Calculated properties

1. Mg₄Tl₃Ag in Im-3m: PET-OMAD-S (machine-learned potential) mean atomic volume 22.0 Å3/atom
2. SrPt₂AuGa₂ in Cmmm: DFT (r2SCAN) mean atomic volume 19.2 Å3/atom
3. PbBiO₂Br in Amm2: DFT (r2SCAN) mean atomic volume 22.9 Å3/atom
4. Tl₄SiO₄ in I-4: DFT (r2SCAN) mean atomic volume 22.2 Å3/atom
5. Cs₃CuCoO₅ in C2/m: DFT-PBEsol mean atomic volume 22.8 Å3/atom
6. Ba₂As in I-42d: r2SCAN+rVV10 mean atomic volume 40.9 Å3/atom [observed: Ba2As (I4/mmm): volume = 38.07 Å³/atom (diffraction)]
7. Pa₂SiO₇ in I222: DFT (r2SCAN) mean atomic volume 14.5 Å3/atom
8. KZrF5 in I-4m2: DFT (r2SCAN) mean atomic volume 21.1 Å3/atom [observed: KZrF5 (P-1): volume = 13.64 Å³/atom (293 K, diffraction)]